Sc's electron affinity is 17 kJ/mol. Tables give the electron affinity of As as 78 kJ/mol. For Ga, the electron affinity is 29 kJ/mol. For La, the electron affinity is 54 kJ/mol. The electron affinity of Th is 59 kJ/mol.